crystal  space group  method  average volume per atom [Å^3/atom]  experiment
IrNi12Ga3  P4/mmm  PBEsol  11.1  -
CdGeP2 chalcopyrite  -  r2SCAN  22.5  volume 22.15 Å³/atom (diffraction)
Hf2Se  P63/mmc  r2SCAN  20.9  -
Cs3Cu2CdCl9  P-3m1  r2SCAN+rVV10  25.1  -